Calculated properties

r2SCAN+rVV10 gives CdSe(100) (F-43m) on SnO(001) (P4/nmm) an ideal work of separation (W<sub>sep</sub>) of 0.276 J/m², a closest atomic contact across the interface of 3.14 Å and a dipole-induced potential shift at the interface of 0.806 eV.
r2SCAN+rVV10 shifted to the HSE06 gap gives Ge<sub>3</sub>TeSe<sub>2</sub> in P3m1, trigonal a static refractive index n(0) of 5.23, a clamped-ion dielectric permittivity ε(∞) of 27.4, a refractive index at 589 nm of 5.93, a long-wavelength birefringence of 0.335, a birefringence at 589 nm of 0.251 and a photon energy at which the direct absorption coefficient reaches 1 μm⁻¹ of 0.85 eV.
r2SCAN predicts that TiHf2VO8 in C222 (-1% biaxial strain in the (100) plane) has a unit-cell parameter a of 5.532 Å, a lattice parameter b of 9.937 Å, a c-axis lattice parameter of 5.447 Å, a ρ of 6.475 g/cm³, an avg. NN distance r<sub>NN</sub> of 1.957 Å and a strain along the (100) plane normal of 1.412 %.
r2SCAN+U predicts that Ni2P2O7 in C2/m has a dω/dP of the highest-frequency phonon of 7.0 cm-1/GPa, a γ<sub>i</sub> of the highest-frequency mode of 0.88, a minimum mode Grüneisen parameter for frequencies at or above 50 cm-1 of -1.2 and a bulk modulus (K) of 148 GPa.
PET-OMat-S+D3(BJ) (machine-learned potential) gives TiF<sub>2</sub> in R3m, rhombohedral a wavenumber of the lowest-lying optical phonon at the Brillouin zone centre (negative if imaginary) of 304.9 cm^-1.
r2SCAN gives IrGeP in Pmn2<sub>1</sub>, orthorhombic a computed direct band gap with SOC of 0.63 eV.
r2SCAN gives Ag<sub>2</sub>GeS<sub>3</sub> in P2<sub>1</sub>/c, monoclinic a computed electronic band gap of 1.43 eV. When Ag2GeS3 (Cmc21) is measured, the optical gap is 2.04 eV (extrapolated as for an indirect gap, at an unstated temperature, by diffuse reflectance, on a polycrystalline sample).
r2SCAN predicts that Pd<sub>5</sub>Sb in C2/m, monoclinic has a minimum Pd–Sb interatomic distance of 2.60 Å.
r2SCAN with HSE06 band edges gives the V<sub>Br</sub> defect in Y<sub>3</sub>O<sub>4</sub>Br in Cmcm, orthorhombic (under the most favorable growth conditions for the defect) a formation energy with the Fermi level at midgap of -0.26 eV.
MACE-MPA-0 (machine-learned potential) gives ZrRh<sub>3</sub>Ge<sub>2</sub> in P6<sub>3</sub>/mmc, hexagonal a ΔE<sub>f</sub> of -0.78 eV/atom.
r2SCAN gives orthorhombic Al<sub>2</sub>W<sub>3</sub>O<sub>12</sub> a stiffness matrix element C<sub>11</sub> of 87.3 GPa, a stiffness matrix element C<sub>12</sub> of 16.4 GPa, a stiffness matrix element C<sub>13</sub> of 12.2 GPa, a stiffness matrix element C<sub>22</sub> of 144 GPa, a stiffness matrix element C<sub>23</sub> of 44.7 GPa and a stiffness matrix element C<sub>33</sub> of 131 GPa.
r2SCAN+rVV10 predicts that SnSeS in C2/m, monoclinic (absolute temperature 300 K) has a median velocity of phonons carrying heat along the worst-conducting direction of 1.3 km s⁻¹ and a median heat-carrier lifetime in the least thermally conductive direction of 83 ps.
r2SCAN gives Sr<sub>5</sub>Nb<sub>4</sub>O<sub>15</sub> in P-3c1, trigonal (absolute temperature 300 K) a 3rd-order/2nd-order force ratio in percent for thermal displacements with classical statistics of 15, a percent of heat-carrying phonon scattering due to four-phonon processes of 12 and a percentage contribution of tunneling to thermal conductivity of 38.
a learned potential gives amorphous As<sub>28</sub>Sb<sub>8</sub>Te<sub>28.8</sub>Se<sub>35.2</sub> (at.%) a mass density of 4.956 g/cm³ and a total atom concentration of 31.330 atoms/nm³.
r2SCAN gives Ca<sub>2</sub>ScNbO<sub>6</sub> in C2/m, monoclinic a m<sub>e</sub>* of 0.90 m_e.
PBEsol gives Cd2In3Sn3O12 in R3 a net spin moment of 0.00 μ_B/atom.
r2SCAN predicts that the (001) surface of Ca3Mg4 in I4/mmm (14.7 Å film) has an avg. NN distance r<sub>NN</sub> of 3.231 Å, a z<sub>max</sub> − z<sub>min</sub> of the slab's atomic positions of 11.84 Å and a shortest interatomic distance of 3.082 Å.
r2SCAN gives Cu<sub>2</sub>MnHfS<sub>4</sub> in I-42m, tetragonal a computed direct band gap of 1.64 eV and a computed band gap with SOC of 1.54 eV.
r2SCAN+rVV10 predicts that SiSe in Cmc2<sub>1</sub>, orthorhombic has a computed direct band gap of 0.77 eV.
r2SCAN+rVV10 with HSE06 band edges predicts that ThS<sub>2</sub>(011) (Pnma) on top of HfO<sub>2</sub>(110) (Fm-3m) has a hole barrier from ThS<sub>2</sub> into HfO<sub>2</sub> of 2.67 eV and an electron barrier from HfO<sub>2</sub> into ThS<sub>2</sub> of -1.12 eV.
PBEsol predicts that ordered Cd<sub>0.75</sub>Zn<sub>0.25</sub>S in P-43m, cubic (at 1.5 gigapascals) has a wavenumber of the lowest-lying optical phonon at the Brillouin zone centre (negative if imaginary) of 51.61 cm^-1, a directionally averaged lattice thermal conductivity κ<sub>L</sub> at room temperature of 9.135 W/m·K and an isotopically pure lattice thermal conductivity κ<sub>pure</sub> at room temperature, averaged over x, y and z of 9.546 W/m·K.
r2SCAN gives Al4P3Sb in Amm2 (-3.6% uniaxial strain along [100]) a wavenumber of the lowest-lying optical phonon at the Brillouin zone centre (negative if imaginary) of 63.70 cm^-1, a directionally averaged lattice thermal conductivity κ<sub>L</sub> at room temperature of 37.46 W/m·K and an isotopically pure lattice thermal conductivity κ<sub>pure</sub> at room temperature, averaged over x, y and z of 38.05 W/m·K.
WC predicts that Zn2SbTe in P-6m2 has a near-Fermi-level density of states (DOS, window half-width ≈ 0.2 eV) of 0.352 states/eV per atom.
r2SCAN predicts that BaPd<sub>2</sub>As<sub>2</sub> in I4/mmm, tetragonal (remark: without LO-TO splitting) has a maximum zone-center phonon frequency (no LO-TO splitting) of 193 cm^-1.